DFT results

| Formula | Symmetry | Case | Method | Remark | Result | measured |
|---|---|---|---|---|---|---|
| SrFeRuO$_{6}$ | P$\bar{3}$1m | - | GGA-PBEsol | - | atomic volume 12.9 A^3/atom | - |
| Pd$_{3}$Te$_{2}$ | R32 | - | r2SCAN meta-GGA | - | ħω_ph at 50% of cumulative ρ(77 K) 11 meV | - |
| Ag$_{7}$Cd$_{4}$MnSi$_{4}$S$_{16}$ | P1 | - | r²SCANh | - | volumetric mass density 4.39 g/cm³; energy relative to the most stable decomposition products 62 meV per atom | - |
| pekovite (SrSi$_{2}$B$_{2}$O$_{8}$) | - | holes | r²SCAN + spin-orbit coupling | The holes are so heavy that they may hop rather than move in bands, which the calculation assumes | thermopower at 900 K for a doping level of 1e+18 cm⁻³ 876 uV/K; thermopower at 900 K for a doping level of 1e+19 cm⁻³ 677 uV/K; thermopower at 900 K for a doping level of 1e+20 cm⁻³ 479 uV/K; thermopower at 900 K for a doping level of 1e+21 cm⁻³ 278 uV/K | - |
| L12 Pd$_{3}$Sn | - | - | vdW-DF2 | - | lowest zone-center optical phonon frequency (negative if imaginary) 76.61 cm^-1 | - |
| CaTiNb$_{2}$O$_{8}$ | I$\bar{4}$m2 | - | HSE06 hybrid DFT | - | formation energy per atom -2.77 eV atom⁻¹ | - |
| BaMgSbH | P3m1 | - | GGA-PBEsol | - | compression modulus 36 GPa | - |
| Sb(0001) contact to 1L WSSe (Se side down) | - | - | r²SCAN+rVV10 with HSE06 band edges | this method failed a lab check: a barrier's change between two contacts, against spectra | barrier height Φ$_{Bn}$ 0.791 eV; barrier height Φ$_{Bp}$ 1.14 eV | - |
| BaMn2As2 | I4/mmm | at 300 K | r2SCAN meta-GGA | - | heat-carrier mean free path (median) 17 nm; median v$_{g}$ of heat-carrying phonons 1.8 km s⁻¹; median lifetime of heat-carrying phonons 9.7 ps | - |
| RhSnTe | P2$_{1}$/c | - | r2SCAN meta-GGA | - | hydrostatic pressure coefficient of the energy gap 5.4 meV/GPa; calculated derivative of the band gap with respect to ln V -0.54 eV; calculated slope of the minimum direct gap vs. ln(V/V$_{0}$) -0.52 eV; K 101 GPa | - |
| Ta$_{7}$NbAu$_{4}$ | I4mm | - | HSE06 hybrid DFT | - | density of electronic states g(E) within roughly 0.4 eV on either side of the Fermi level 0.510 states/eV per atom; formation energy referenced to the P4/nmm phases of Nb$_{2}$Au and Ta$_{2}$Au -2.167 meV per atom | - |
| KAgZnCl$_{4}$ | P2$_{1}$/m | - | r²SCAN+rVV10 | - | a-axis electron effective mass 0.40 m_0; effective electron mass in the b direction 0.41 m_0; effective electron mass along c* 0.47 m_0 | - |
| Mg$_{5}$SeS$_{4}$ | I4/mmm | - | HSE06 hybrid DFT | - | calculated smallest direct gap 3.66 eV | - |
| Y$_{7}$Sc$_{4}$AlN$_{12}$ | Pm | - | r²SCANh | - | net magnetic moment μ 0.00 μ_B/atom | - |
| Ga$_{2}$Al | C2/m | - | r2SCAN meta-GGA | - | number of electrons in occupied 4s states per Ga atom 1.2; E$_{F}$-referenced center of mass of the occupied Ga 4s partial DOS -5.69 eV; number of electrons in occupied 4p states per Ga atom 1.9; E$_{F}$-referenced center of mass of the occupied Ga 4p partial DOS -4.22 eV; number of electrons in occupied 3p states per Al atom 1.9; E$_{F}$-referenced center of mass of the occupied Al 3p partial DOS -4.94 eV | - |
| V6O5F19 | P1 | - | r²SCAN+U+rVV10 shifted to the HSE06 gap | - | refractive index at 589 nm in a direction 40° from the a axis 1.84; index of refraction at 589 nm for light polarized perpendicular to the ab-plane 1.90; real part of the refractive index at 589 nm with the electric field 39° off the b axis 1.93 | - |
| Ce$_{2}$Rh$_{3}$Be | R$\bar{3}$m | - | r2SCAN meta-GGA | - | density of electronic states at ε$_{F}$ 0.76 per eV per atom | - |
| DyPd2Ga | Pnma | - | r2SCAN meta-GGA | - | atomic volume 18.1 A^3/atom | - |
| PdCuZn | P2$_{1}$/m | - | r2SCAN meta-GGA | - | unscreened free-electron (Drude) plasma energy 7.53 eV; minimum principal-axis bare plasma energy ħω_p,min 7.42 eV; negative of the ratio of the real to the imaginary part of the permittivity at 633 nm 0.59; solar absorptance of an opaque sample 28 %; light transmittance τ$_{v}$ of a 10 nm layer 32 %; spectral width of the indefinite-permittivity range 0.00 eV | - |
| MgGeF$_{6}$ | Fm$\bar{3}$m | - | GGA-PBEsol | - | Poisson's ratio (Voigt–Reuss–Hill average) 0.275; longitudinal sound velocity v$_{l}$ (polycrystalline) 6.583 km s⁻¹; polycrystalline shear wave velocity 3.665 km s⁻¹; Debye temperature from elastic wave velocities 509.3 K | - |
| YAl$_{3}$O$_{6}$ | C2/c | - | r2SCAN meta-GGA | - | ε$_{s}$ 10.7 | - |
| NaV$_{2}$O$_{5}$ | Pmn2$_{1}$ | - | r²SCAN+U shifted to the HSE06 gap | - | static index of refraction (electronic only) 2.26; ε$_{∞}$ 5.11; refractive index at 589 nm 3.19; birefringence Δn at long wavelengths 0.587; optical birefringence at 589 nm 2.448; E$_{onset}$ (direct absorption, α = 1/μm) 2.21 eV | NaV2O5 (Pmmn): electronic permittivity 3.9 (single crystal, along c, 300 K, oscillator fit to infrared reflectivity) |
| Ca2ScZrBi4 | P2/m | - | r²SCAN+rVV10 | - | Drude plasma frequency 2.92 eV; square root of the mean-square Fermi velocity 6.09 ×10⁵ m/s; ρλ 37.3 ×10⁻¹⁶ Ω m²; smallest principal plasma frequency 2.23 eV; ω$_{p}$,max 3.23 eV; ρλ product along the best axis 29.3 ×10⁻¹⁶ Ω m² | - |
| MgSiO$_{3}$ | P2$_{1}$ | - | HSE06 hybrid DFT | - | calculated smallest direct gap 6.32 eV | MgSiO3 (enstatite, Pbca): band gap 8.8 eV (300 K, normal-incidence specular reflectance) |